composition & method & volume of the unit cell [Å³] \\
\hline
C9H9N2O2 (P-1, Z = 2, 120 K, diffraction) & experiment & 416 \\
Sr3Al2Sn2 (Immm, Z = 2, diffraction) & experiment & 437 \\
Ta7Fe3B8 (P6/mmm, 18 atoms per cell, 295 K, diffraction) & experiment & 196 \\
Pu2O3 (β, La2O3 type, P-3m1, Z = 1, 40 K, neutron powder diffraction) & experiment & 75 \\
HfRh3 (Cu3Au type, Pm-3m, 4 atoms per cell) & experiment & 60 \\
BaZnTe2O7 (Ama2, Z = 4, 296 K, diffraction) & experiment & 621 \\
Yb3Cu6Sn5 (Immm, Z = 2, diffraction) & experiment & 551 \\
C6H4Br5Mo2Se4 (R-3, hexagonal axes, Z = 9, 25 K, diffraction) & experiment & 3780 \\
Ti6Sn5 (P63/mmc, 22 atoms per cell, diffraction) & experiment & 421 \\
CuFe2O4 (inverse spinel, Fd-3m, 56 atoms per cell) & experiment & 588 \\
C2H2O2N (P21/c, 28 atoms per cell, 296 K, diffraction) & experiment & 308 \\
Co2(OH)3Cl (R-3m, hexagonal axes, Z = 6, powder, X-ray diffraction) & experiment & 588 \\
GdCl3 (hexagonal, P63/m, Z = 2) & experiment & 193 \\
CaNi2 (MgCu2 type, Fd-3m, Z = 8, X-ray diffraction) & experiment & 379 \\
K3SbSe3 (P213, Z = 4, diffraction) & experiment & 938 \\
Ba3Ta2MnO9 (P-3m1, 15 atoms per cell, 300 K, powder X-ray diffraction) & experiment & 209 \\